## SrZnPF (space group P4/nmm)
r2SCAN results
density: 4.64 g/cm³
energy above competing phases: -8 meV/atom
cohesive energy: 4.00 eV/atom

## ordered CsI0.25Br0.75 (space group Im-3m)
PBEsol results
mean electronic relative permittivity: 3.251
long-wavelength refractive index (mean over directions): 1.803
birefringence (extraordinary less ordinary index): 0.000

## Ba2AsI (space group R-3m)
PBE results
net magnetic moment: 0.00 μB/atom

## LiBO2 (space group P21/c), (010) surface, 6.6 Å film
AM05 results
remark: doubtful: it includes the strain energy of another functional's geometry
surface energy: 0.66 J/m2

## Na (space group R-3m)
TPSS results
density of states within about 0.4 eV of the Fermi level: 0.479 states/eV per atom

## cristobalite-type BAsO4 (space group I-4)
LDA results
calculated smallest direct gap: 5.201 eV

## Li6BN2H3 (space group I4/mmm)
r2SCAN results
shear modulus: 24 GPa
Young's modulus: 60 GPa

## TlGaSe2 (space group I4/mcm)
HSE06 results
calculated least direct gap: 1.06 eV
density: 6.65 g/cm³
expt.: density 6.72 g/cm³ (TlSe type, high-pressure form II, directly measured density)

## WNb (space group Pm-3m)
r2SCAN results
volume: 16.8 Å³/atom

## TiO2 (space group P4_2/nmc), lattice fixed to that of HfO2
GW (G0W0 from LDA) results
calculated smallest direct gap: 3.265 eV
expt.: unstrained TiO2 (anatase, I41/amd): smallest direct gap 3.5 eV

## CaGaSiH (space group P3m1), +1.5% biaxial strain parallel to (0001)
PBEsol results
bulk modulus: 53 GPa

## Tl2HgTe4 (space group I-42d)
r²SCAN+rVV10 results
density: 6.89 g/cm³
energy above competing phases: 130 meV/atom
cohesive energy: 2.29 eV/atom

## K2SeBr6 (space group Fm-3m)
r²SCAN+rVV10 results
density: 3.80 g/cm³
energy above competing phases: 8 meV/atom
cohesive energy: 2.50 eV/atom

## Li5NdB16O28 (space group P1), compare: mixture
LDA results
remark: 4f levels left out
volume in LDA: 9.11 Å³ per atom
formation energy in LDA: -2.758 eV per atom

## LuMnV2O6 (space group Pmc2_1)
r2SCAN results
net magnetic moment: 0.30 μB/atom

## rock-salt YAs (space group Fm-3m)
PBEsol results
Poisson's ratio (Hill average): 0.232
longitudinal speed of sound in a polycrystal: 5.207 km/s
transverse speed of sound in a polycrystal: 3.078 km/s
elastic Debye temperature: 353.1 K

## AgTaS3 (space group Cmcm)
HSE06 results
net magnetic moment: 0.00 μB/atom

## Ba3HfZr2O9 (space group Cmmm), [100]–[001] shear strain: +3.6%
PBE results
calculated band gap: 3.09 eV

## Sb2SSeTe (space group R3m), 2D sheet, 3L
PET-MAD-S 1.6+D3(BJ) (machine-learned potential) results
cleavage energy: 0.42 J/m2

## Ta7Ir6B7 (space group P-6)
PBE results
volume: 12.5 Å³/atom

## NaTl2 (space group P6/mmm)
r2SCAN results
volume: 28.4 Å³/atom

## V2MoRuP4 (space group Pc)
r2SCAN results
formation energy: -0.74 eV/atom

## Ta3Ru2W (space group P4/mmm)
PBEsol results
lowest optical phonon at the zone centre (negative if imaginary): 81.37 cm⁻¹
resistivity from phonons at 300 K (in the basal plane): 49.03 μΩ cm
resistivity from phonons at 300 K (along c): 82.12 μΩ cm
electron-phonon coupling constant λ: 0.972
electrons' mean free path at 300 K: 4.030 nm

## LiZr2N3 (space group Immm)
r2SCAN results
density: 5.47 g/cm³

## Mg2TeSe (space group Cm)
vdW-DF-C09 results
hole mass (harmonic mean over directions): 0.565 m_e

## Ti (space group Fm-3m), +1.6% biaxial strain parallel to (111)
GFN1-xTB (tight binding) results
volume: 18.7 Å³/atom
expt.: unstrained Ti (P63/mmc): volume 17.66 Å³/atom (diffraction)

## KBaFe2O3N (space group P-1)
r2SCAN results
net magnetic moment: 0.00 μB/atom

## Ta2CoRu (space group Fm-3m)
r2SCAN results
density: 14.25 g/cm³
cohesive energy: 6.97 eV/atom
states at Fermi level: 0.66 per eV per atom

## ordered Li2Se0.25S0.75 (space group Pm-3m)
PBEsol results
mean electronic relative permittivity: 4.083
mean lattice thermal conductivity at 300 K: 7.488 W/(m K)
mean lattice thermal conductivity at 300 K with a single isotope of each element: 7.820 W/(m K)
long-wavelength refractive index (mean over directions): 2.021
birefringence (extraordinary less ordinary index): 0.000

## Lu2Ge3O6N2 (space group C2/m)
PBE results
volume: 11.8 Å³/atom

## hexagonal Li3P, +1% biaxial strain parallel to (11-20)
r2SCAN results
calculated band gap: 1.05 eV

## NaHS (space group R3m)
r2SCAN results
calculated Kane energy of the transition across the least direct gap: 5.92 eV
calculated height of the onset of absorption above the band gap: 0.03 eV